vdW-DF2 run on Cu3Au-type Pt3Cd finished: lowest optical-branch frequency at the BZ center (negative for an imaginary mode) = 91.11 cm-1
r²SCAN run on white tin (tin), [100] axis strained by -3.6%, remaining dimensions unchanged finished: lowest optical-branch frequency at the BZ center (negative for an imaginary mode) = 48.32 cm-1, EPC constant λ = 0.759, electronic mean free path at T = 300 K = 9.662 nm; vs experiment: unstrained Sn (I41/amd): electron–phonon coupling constant = 0.6 (by McMillan's formula, inverted McMillan formula from Tc and the Debye temperature)
PET-MAD-S 1.6 (machine-learned potential) run on LaGa6Zn (P4/mmm) finished: lowest optical-branch frequency at the BZ center (negative for an imaginary mode) = 27.54 cm-1
r²SCAN run on ordered In0.6Al0.4As0.2Sb0.8 (R3m) finished: lowest optical-branch frequency at the BZ center (negative for an imaginary mode) = 28.88 cm-1
r²SCAN run on NbZn2Co (P4/mmm) finished: lowest optical-branch frequency at the BZ center (negative for an imaginary mode) = 108.7 cm-1
HSE06 run on Mn (manganese) (R-3m), +1% biaxial strain parallel to (0001) (remark: doubtful: the cell may not be fully relaxed) finished: lowest optical-branch frequency at the BZ center (negative for an imaginary mode) = -42.44 cm-1
HSE06 run on Ti2V3Cr (R-3m) finished: lowest optical-branch frequency at the BZ center (negative for an imaginary mode) = 111.6 cm-1
PET-OMat-S (machine-learned potential) run on In4GaBP6 (C222) finished: lowest optical-branch frequency at the BZ center (negative for an imaginary mode) = 61.91 cm-1, average lattice thermal conductivity at 300 K = 15.51 W/(m K), Tr(κ_L)/3 at 300 K with zero isotopic mass variance = 15.60 W/(m K)
PET-OMAD-S (machine-learned potential) run on YZn2Ge (P4/mmm), +1.6% biaxial strain parallel to (001) finished: lowest optical-branch frequency at the BZ center (negative for an imaginary mode) = 47.92 cm-1
r²SCAN run on MgVO3 (Cmcm), -2% uniaxial strain along [001] finished: lowest optical-branch frequency at the BZ center (negative for an imaginary mode) = 94.40 cm-1
PBEsol run on CaC2-type yttrium dicarbide, +1% biaxial strain parallel to (001) finished: lowest optical-branch frequency at the BZ center (negative for an imaginary mode) = 322.3 cm-1
PET-OMat-S (machine-learned potential) run on Ru2PdPtO8 (Immm) finished: lowest optical-branch frequency at the BZ center (negative for an imaginary mode) = 95.28 cm-1